Calculated properties

1. (11-20)-oriented NiAs-type chromium monotelluride surface [P6_3/mmc], thickness t = 4.0 Å: GGA-PBEsol density of electronic states g(E) within roughly 0.4 eV on either side of the Fermi level 0.883 states/eV per atom, spin polarisation in the vicinity of the Fermi level 26.66 %, maximum site-projected spin moment 3.121 Bohr magnetons
2. BaMgGeS4 [I-4]: r²SCAN volume per atom 26.6 Å3/atom
3. gamma-titanium aluminide, -1% uniaxial deformation along [110]: PET-OMat-S (machine-learned potential) strain-induced change in total energy 0.434 meV per atom, uniaxial stress (+ tensile, − compressive) -0.875 GPa
4. Fe2 Li2 Mo1 O5 [P2_1]: r²SCAN+U calculated density 5.12 g/cm^3, energy relative to the most stable decomposition products 32 meV per atom
5. F3 Mo1 O2 Tl1 [P2_1]: HSE calculated Eg 3.92 eV
6. Hf1 S1 Se1 [P-3m1], 2D form, thickness of 2 layers: PET-OMat-S+D3(BJ) (machine-learned potential) energy of cleavage 0.42 J/m2
7. In1 Na1 Se4 Zn2 [R-3m]: r²SCAN+rVV10 modulus of volume elasticity 53 GPa, shear modulus G 25 GPa, Young's modulus 65 GPa
8. anti-NiAs-type niobium nitride, under biaxial strain of -2% in the (0001) plane: PET-MAD-S 1.6 (machine-learned potential) volume per atom 10.3 Å3/atom; vs experiment: unstrained NbN (P63/mmc): volume = 10.55 Å³/atom (diffraction)